For Cm, the first ionisation energy is 5.99 eV. For Bk, the first ionisation energy is 6.20 eV. What is the first ionisation energy of Cf? It is 6.28 eV. The first ionisation energy of Es is 6.37 eV. The element No has a first ionisation energy of 6.63 eV. The first ionisation energy of Lr is 4.96 eV.